{"compound": "orthorhombic AgHF₃", "space_group": "Pnma, #62", "method": "r2SCAN", "largest local moment [Bohr magnetons]": 0.50, "saturation magnetization [T]": 0.00, "FM stabilisation energy against the most favourable competing order [meV per magnetic atom]": -60.4}
{"compound": "GaBP2", "space_group": "P3m1", "method": "PBEsol", "cell length a [Å]": 3.488, "lattice parameter c [Å]": 5.907, "ρ_calc [g cm⁻³]": 3.801, "nearest-neighbor distance averaged over all atoms [Å]": 2.074, "shortest P–neighbor distance in the first coordination shell [Å]": 1.974, "longest P bond length in the first coordination shell [Å]": 2.332}
{"compound": "rhombohedral K₆PBr₃", "space_group": "R3̄, #148", "method": "r2SCAN", "total magnetic moment per atom [μB/atom]": 0.00}
{"compound": "Tl2Sn2Te3", "space_group": "C2/m", "method": "r2SCAN+rVV10", "frequency of the lowest Γ-point optical mode [cm⁻¹]": -18, "ω_max(Γ) with LO–TO splitting [cm⁻¹]": 150}
{"compound": "tetragonal TiLiO₂", "space_group": "I4₁/amd, #141", "system": "double counting: following, kelvin: 600", "method": "PBEsol+DMFT at 600 K, paramagnetic", "PM-state E_gap (DMFT) [eV]": 0.0, "DMFT mass enhancement": 1.5, "DMFT electronic specific heat coefficient per formula unit [mJ/(mol K²)]": 4.6, "max. long-lived local moment mz (DMFT, PM phase) [Bohr magnetons]": 0.2, "largest instantaneous local magnetic moment along one axis from DMFT [Bohr magnetons]": 1.35}
{"compound": "rhombohedral VCsNF₃", "space_group": "R3m, #160", "method": "HSE06", "computed direct band gap [eV]": 5.44}
{"compound": "rock salt calcium monoselenide", "system": "at 6 GPa", "method": "PBE", "remark": "without LO-TO splitting", "highest Γ-point phonon frequency [cm⁻¹]": 212, "measured": "CaSe (Fm-3m) at ambient pressure: highest zone-centre phonon = 168 cm⁻¹ (single crystal, infrared reflection)"}
{"compound": "rhombohedral barium zirconium borate", "space_group": "R3̄c, #167", "method": "r2SCAN", "ρ_calc [g cm⁻³]": 4.37, "cohesive energy of the solid [eV per atom]": 6.89}